HfZrIrCu (F-43m) / r2SCAN meta-GGA / convex hull distance ΔE$_{hull}$: 76 meV atom⁻¹ / cohesive energy E$_{c}$: 6.34 eV per atom / DOS at E$_{F}$: 0.71 per eV per atom / bare linear specific-heat coefficient γ$_{b}$: 6.72 mJ/(mol K²) / density ρ: 12.55 g cm⁻³ / spin-orbit-corrected formation energy per atom: -0.581 eV per atom
Cu$_{5}$Rh$_{3}$ (#119) / PBEsol+DMFT / γ$_{el}$: 20.624 mJ/(mol K²)
GaCuMg$_{4}$ (#97) / r2SCAN meta-GGA / convex hull distance ΔE$_{hull}$: 24 meV atom⁻¹ / cohesive energy E$_{c}$: 2.38 eV per atom / DOS at E$_{F}$: 0.37 per eV per atom / bare linear specific-heat coefficient γ$_{b}$: 5.22 mJ/(mol K²) / density ρ: 3.38 g cm⁻³
Co$_{2}$CdMgTe$_{4}$ (#119) / PBEsol+DMFT / γ$_{el}$: 51.568 mJ/(mol K²)
Ga$_{2}$AuCuZr$_{2}$ (#156) / r2SCAN meta-GGA / convex hull distance ΔE$_{hull}$: 7 meV atom⁻¹ / cohesive energy E$_{c}$: 4.65 eV per atom / DOS at E$_{F}$: 0.27 per eV per atom / bare linear specific-heat coefficient γ$_{b}$: 3.84 mJ/(mol K²) / density ρ: 9.17 g cm⁻³ / spin-orbit-corrected formation energy per atom: -0.608 eV per atom
ZnAsF5 (C2/c) / r2SCAN meta-GGA / heat capacity at constant volume (50 K): 38.5 J/(mol K) / heat capacity at constant volume (100 K): 81.2 J/(mol K) / heat capacity at constant volume (200 K): 128.8 J/(mol K) / heat capacity at constant volume (298 K): 149.1 J/(mol K) / heat capacity at constant volume (600 K): 167.3 J/(mol K) / heat capacity at constant volume (1000 K): 171.5 J/(mol K)
amorphous Ni50Ta50 / r2SCAN meta-GGA (remark: a learned potential made the glass; some cells are partly ordered) / vibrational contribution to the entropy at 300 K: 4.31 k_B per atom / zero-point vibrational energy: 29.1 meV atom⁻¹
NbZrCN (#11) / PBEsol+DMFT / γ$_{el}$: 3.360 mJ/(mol K²)
Pt4NiCu4 (I4/mmm) / PBEsol+DMFT / γ$_{el}$: 17.955 mJ/(mol K²)
Ta2O2(Se2O5)(SeO3)2 (Pc), temperature: 300 / PET-MAD, anharmonic (SCPH), at 300 K, on a structure that the potential relaxed and DFT didn't / SCPH atomic volume at 300 K using a machine learning interatomic potential: 14.50 Å³ per atom / vibrational entropy at 300 K from SCPH with a machine-learning potential: 416 J/(mol K)
Ni$_{7}$CoSi$_{8}$ (#2) / PET-OMat, by thermodynamic integration / melting point predicted by a universal machine-learning interatomic potential: 1080 K / heat of fusion by a universal potential: 274 kJ/mol / volume change on melting (universal potential): 1.8 %
AuFe$_{4}$Ti (#216) / PBEsol+DMFT / γ$_{el}$: 184.92 mJ/(mol K²)
Sn$_{6}$LaSr (#123) / r2SCAN meta-GGA / convex hull distance ΔE$_{hull}$: 39 meV atom⁻¹ / cohesive energy E$_{c}$: 3.63 eV per atom / DOS at E$_{F}$: 0.49 per eV per atom / bare linear specific-heat coefficient γ$_{b}$: 9.20 mJ/(mol K²) / density ρ: 6.96 g cm⁻³ / spin-orbit-corrected formation energy per atom: -0.468 eV per atom
Magnéli phase V5O9 (P-1) / HSE06, harmonic, at constant volume / heat capacity at 298 K in the harmonic approximation (HSE06): 252 J/(mol K)
Cu$_{4}$Ni$_{3}$Mo (#115) / PBEsol+DMFT / γ$_{el}$: 42.584 mJ/(mol K²)
CuBiO$_{4}$ (#65) / PBEsol+DMFT / γ$_{el}$: 9.228 mJ/(mol K²)
Zr2IrGe2 (C2/m) / r2SCAN meta-GGA / convex hull distance ΔE$_{hull}$: 45 meV atom⁻¹ / cohesive energy E$_{c}$: 6.14 eV per atom / DOS at E$_{F}$: 0.51 per eV per atom / bare linear specific-heat coefficient γ$_{b}$: 5.95 mJ/(mol K²) / density ρ: 9.57 g cm⁻³ / spin-orbit-corrected formation energy per atom: -0.884 eV per atom
MnB4O7 (Cmcm) / r²SCAN+U / heat capacity at constant volume (50 K): 7 J/(mol K) / heat capacity at constant volume (100 K): 35 J/(mol K) / heat capacity at constant volume (200 K): 97 J/(mol K) / heat capacity at constant volume (298 K): 151 J/(mol K) / heat capacity at constant volume (600 K): 240 J/(mol K) / heat capacity at constant volume (1000 K): 275 J/(mol K)
W$_{4}$Gd$_{2}$O$_{15}$ (#14) / r2SCAN meta-GGA / vibrational entropy at 50 K: 59 J/(mol K) / vibrational entropy at 100 K: 164 J/(mol K) / vibrational entropy at 200 K: 351 J/(mol K) / vibrational entropy at 298 K: 494 J/(mol K) / vibrational entropy at 600 K: 800 J/(mol K) / vibrational entropy at 1000 K: 1050 J/(mol K)
NbMn4Fe (F-43m) / r2SCAN meta-GGA / convex hull distance ΔE$_{hull}$: 161 meV atom⁻¹ / cohesive energy E$_{c}$: 3.88 eV per atom / DOS at E$_{F}$: 0.69 per eV per atom / bare linear specific-heat coefficient γ$_{b}$: 9.72 mJ/(mol K²) / density ρ: 7.69 g cm⁻³
ScPd5Al2 (I4/mmm) / r2SCAN meta-GGA / convex hull distance ΔE$_{hull}$: 0.0 meV atom⁻¹ / cohesive energy E$_{c}$: 4.91 eV per atom / DOS at E$_{F}$: 0.23 per eV per atom / bare linear specific-heat coefficient γ$_{b}$: 4.32 mJ/(mol K²) / density ρ: 8.77 g cm⁻³
In$_{5}$Pd$_{2}$Y (#71) / r2SCAN meta-GGA / convex hull distance ΔE$_{hull}$: 107 meV atom⁻¹ / cohesive energy E$_{c}$: 3.53 eV per atom / DOS at E$_{F}$: 0.36 per eV per atom / bare linear specific-heat coefficient γ$_{b}$: 6.80 mJ/(mol K²) / density ρ: 8.19 g cm⁻³
NpLa$_{3}$Ca$_{2}$N$_{6}$ (#2) / r2SCAN meta-GGA / convex hull distance ΔE$_{hull}$: 39 meV atom⁻¹ / cohesive energy E$_{c}$: 5.55 eV per atom / DOS at E$_{F}$: 0.008 per eV per atom / bare linear specific-heat coefficient γ$_{b}$: 0.22 mJ/(mol K²) / density ρ: 6.74 g cm⁻³ / spin-orbit-corrected formation energy per atom: -1.470 eV per atom
Mg2ScCr3S8 (R-3m) / r2SCAN meta-GGA / vibrational entropy at 50 K: 17 J/(mol K) / vibrational entropy at 100 K: 78 J/(mol K) / vibrational entropy at 200 K: 223 J/(mol K) / vibrational entropy at 298 K: 337 J/(mol K) / vibrational entropy at 600 K: 564 J/(mol K) / vibrational entropy at 1000 K: 739 J/(mol K)
Ti2CrMn (Fm-3m), double counting: fixed, bands: r2scan, kelvin: 600 / r²SCAN+DMFT at 600 K with a fixed double counting / magnetic-ion share of the DMFT DOS at the gap edge where that share is smaller (0 if gapless or if a wide band sets the gap): 0.00 % / electronic heat capacity coefficient by DMFT: 34.4 mJ/(mol K²)
YIrGa4 (Cmcm) / r2SCAN meta-GGA / convex hull distance ΔE$_{hull}$: 63 meV atom⁻¹ / cohesive energy E$_{c}$: 4.42 eV per atom / DOS at E$_{F}$: 0.27 per eV per atom / bare linear specific-heat coefficient γ$_{b}$: 3.84 mJ/(mol K²) / density ρ: 8.64 g cm⁻³ / spin-orbit-corrected formation energy per atom: -0.643 eV per atom
AlIn$_{7}$As$_{8}$ (#216), element: In / PBEsol, harmonic, at constant volume / PBEsol harmonic phonon heat capacity C$_{V}$ at 298 K: 378 J/(mol K)
Zn$_{4}$MgS$_{5}$ (#156) / r2SCAN meta-GGA / heat capacity at constant volume (50 K): 56 J/(mol K) / heat capacity at constant volume (100 K): 124 J/(mol K) / heat capacity at constant volume (200 K): 198 J/(mol K) / heat capacity at constant volume (298 K): 224 J/(mol K) / heat capacity at constant volume (600 K): 243 J/(mol K) / heat capacity at constant volume (1000 K): 247 J/(mol K)
NaCl-type indium monophosphide (InP) / r2SCAN meta-GGA / mean linear expansion coefficient α at 300 K: 19.92 10⁻⁶/K / Grüneisen γ(300 K): 2.606 / C$_{p}$ at 300 K: 50.58 J/(mol K) / absolute entropy at 298.15 K: 75.10 J/(mol K) [lab value: InP (F-43m): linear thermal expansion coefficient = 4.56 10⁻⁶/K, Grüneisen parameter = 0.6 (high-temperature value, thermal expansion), standard entropy = 59.8 J/(mol K) (298.15 K, evaluated compilation); InP (zincblende, F-43m): heat capacity = 45.2 J/(mol K) (300 K, labelled c_v)]
PdFe$_{2}$MgO$_{6}$ (#146) / r²SCAN+U / vibrational entropy at 50 K: 5 J/(mol K) / vibrational entropy at 100 K: 27 J/(mol K) / vibrational entropy at 200 K: 95 J/(mol K) / vibrational entropy at 298 K: 161 J/(mol K) / vibrational entropy at 600 K: 310 J/(mol K) / vibrational entropy at 1000 K: 431 J/(mol K)
TiO$_{2}$-Al$_{2}$O$_{3}$-ZrO$_{2}$-SiO$_{2}$ glass (molar ratio 64.8:9.9:19.8:5.5) / r²SCAN+rVV10 (remark: a learned potential made the glass) / vibrational contribution to the entropy at 300 K: 1.98 k_B per atom / zero-point vibrational energy: 78.0 meV atom⁻¹
AuCuNi$_{2}$Se$_{8}$ (#12) / PBEsol+DMFT / γ$_{el}$: 15.35 mJ/(mol K²)